[r2SCAN meta-GGA] Nb2W3Mo4 (space group P-3m1), +0.5% biaxial strain in the (0001) plane: frequency of the lowest Γ-point optical mode (negative values denote imaginary frequencies) = 119.1 1/cm
[DFT-LDA] HfZrTiS6 (space group Cm) (remark: doubtful: it includes the strain energy of another functional's geometry): E_form = -1.6 eV per atom
[r2SCAN+rVV10] ordered HgTe₀.₂₅Se₀.₂₅S₀.₅ (space group I4̄2m): mean atomic volume = 29 Å3/atom
[r2SCAN meta-GGA] Si2N2O (space group Cmc21), interstitial H next to interstitial H (remark: the host may rearrange around H_i–H_i(-2)): binding energy of the complex (Hᵢ⁻ + Hᵢ⁻ ⇌ (Hᵢ-Hᵢ)²⁻, positive if bound) = -0.13 eV
[r2SCAN meta-GGA] 6H-SiC (space group P63mc): electronic part of the relative permittivity at the r²SCAN level = 6.61; vs expt.: electronic permittivity 6.7 (6H, 300 K)
[DD-RSH-CAM] DyOF (space group R-3m), F vacancy (remark: further charges may be stable; 4f levels left out): ε(+/0) − Ev = 6.45 eV, donor ionization energy (+/0) = 2.04 eV, acceptor ionization energy (0/−) = 6.93 eV, Ec − ε(0/−) = 1.56 eV
[GGA-PBEsol] Nb₃Se (space group Pm3̄n): frequency of the lowest Γ-point optical mode (negative values denote imaginary frequencies) = 110.5 1/cm
[HSE06+D3] PoS₂ (space group P3̄m1) (remark: with spin-orbit coupling): formation energy ΔEcp relative to the most competing phases = 115 meV per atom
[r2SCAN meta-GGA] EuBaCl₂F₂ (space group P4mm): net magnetic moment μ = 1.2 μB per atom
[r2SCAN meta-GGA] Al₄Au₃MgLa₂ (space group P4̄m2): (ρλ)_max (worst transport axis) = 22.4 ×10⁻¹⁶ Ω m²
[r2SCAN+rVV10] NiFr₂P₂ (space group Cmcm): energy above the ground-state hull = 0.0 meV per atom, density ρ = 6.13 g/cm^3, ΔEf with SOC = -0.554 eV per atom
[r2SCAN meta-GGA] Al₂InBN₄ (space group P4̄2m) (remark: without LO-TO splitting): highest optical phonon frequency at Γ = 760 1/cm
[GGA-PBEsol] MgPt6Si (space group P4/mmm): elastic modulus C33 = 337.2 GPa, elastic modulus C44 = 113.0 GPa, νH = 0.333, aggregate compressional wave velocity VP = 4.530 km/s, vt (polycrystal) = 2.267 km/s, Debye characteristic temperature from elastic data = 309.6 K
[GGA-PBEsol] ZnFeY₂C (space group P4/mmm), [110] axis strained by +3.6%, remaining dimensions unchanged: frequency of the lowest Γ-point optical mode (negative values denote imaginary frequencies) = 42.45 1/cm
[r2SCAN with HSE06 band edges] celsian-type Al₂BaGe₂O₈, Sb on the Ge site, 8f site at (0.08, 0.37, 0.52): unpaired-spin count for q = +1 = 0.00, unpaired-spin count for q = 0 = 1, unpaired-spin count for q = -1 = 0.00
[HSE06+D3] C₈H₄N₂Se₂ (space group P2₁/c), 1 GPa: lattice parameter along the a axis = 3.975 Å, cell length b = 15.83 Å, lattice parameter c = 7.113 Å, density ρ = 2.494 g/cm^3, average nearest-neighbour interatomic distance = 1.279 Å, shortest N–X distance (X in the first shell) = 1.282 Å
[r2SCAN meta-GGA] Zr₃Sc₄O₁₂ (space group P1̄), (101̄)-oriented surface: E_surf = 1.2 J m-2
[r2SCAN meta-GGA] InNi₈Mg₃ (space group R3m): E_form = -0.1 eV per atom
[r2SCAN meta-GGA] Mn₂NbP₁₂ (space group C2/c): C11 = 264 GPa, C12 = 66.3 GPa, C13 = 75.9 GPa, C22 = 324 GPa, C23 = 44.2 GPa, C33 = 296 GPa
[r2SCAN meta-GGA] ZnPd₆Ba₂As (space group C2/m): C44 = 25.9 GPa, C55 = 22.0 GPa, C66 = 36.4 GPa, C15 = -1.7 GPa, C25 = -17.5 GPa, C35 = -2.7 GPa
[HSE06 hybrid DFT] MgAg₂GeS₄ (space group Pmn2₁): calculated minimum vertical gap between the valence and conduction bands = 2.21 eV, calculated energy gap including spin-orbit interaction = 2.21 eV
[r2SCAN meta-GGA] Ir2Pt (space group P-3m1): DOS at EF = 1.11 per eV per atom
[r2SCAN+rVV10] hexagonal In₂ZnS₄ (space group P6₃mc): calculated Eg of the non-polar reference phase = 0.17 eV
[r2SCAN meta-GGA] chalcopyrite CuGaSe2 (space group I-42d): mean atomic volume = 22 Å3/atom; vs expt.: volume 21.76 Å³/atom (293 K, diffraction)